DFT results

intermetallic Ta₅Pt (C2/m) was studied in EAM (force field), where its mean atomic volume equals 17.8 Å^3/atom.
Within PBEsol, BiAu₃Na₂RbSb (R3m) is found to have a mean atomic volume of 26.8 Å^3/atom.
Within PET-OMAD-S (machine-learned potential), Ba5Mg4Ga (P4/mmm) is found to have a mean atomic volume of 37.5 Å^3/atom.
W3Mo4 (Fmm2) was studied in MACE-MPA-0 (machine-learned potential), where its mean atomic volume equals 15.8 Å^3/atom.
intermetallic HfNbRu₂ (Fm3̄m) was studied in r2SCAN, where its mean atomic volume equals 16.3 Å^3/atom.
intermetallic Pt₆SnPb (R3̄m) (superlattice with 2/2 periodicity) was studied in r2SCAN, where its mean atomic volume equals 16.8 Å^3/atom.
B2 CoGa (Pm-3m) (at 5 GPa) was studied in HSE06, where its mean atomic volume equals 11.2 Å^3/atom. In experiments on CoGa (Pm-3m) at ambient pressure, the volume is 11.92 Å³/atom (diffraction).
strontium manganese oxide (Sr₂Mn₃O₈) (C2/m) was studied in r2SCAN+U, where its mean atomic volume equals 12.5 Å^3/atom.
sodium zinc antimonide (NaZnSb) (P6₃/mmc) was studied in r2SCAN, where its mean atomic volume equals 26.1 Å^3/atom. Experimentally, NaZnSb (P4/nmm) has a volume of 24.61 Å³/atom (diffraction).
Within PBEsol, iron iridium silicide (Fe₆IrSi) (R3̄m) is found to have a mean atomic volume of 11.4 Å^3/atom.
intermetallic Sc₃AuIn₂ (P4/mmm) was studied in r2SCAN, where its mean atomic volume equals 21.4 Å^3/atom.
WSi3C4 (Amm2) (-3% biaxial strain in the (001) plane) was studied in HSE06, where its mean atomic volume equals 10.6 Å^3/atom.
PbCO2Cl (C2/m) was studied in PBEsol, where its mean atomic volume equals 16.1 Å^3/atom.
cesium copper gold bromide (Cs₂CuAuBr₆) (I4/mmm) was studied in PET-OMAD-S+D3(BJ) (machine-learned potential), where its mean atomic volume equals 28.9 Å^3/atom.
thallium neptunium selenide (Tl₅NpSe₄) (C2/m) was studied in r2SCAN+rVV10, where its mean atomic volume equals 30.8 Å^3/atom.
Ag2CuAl2 (I4mm) was studied in PBEsol, where its mean atomic volume equals 15.2 Å^3/atom.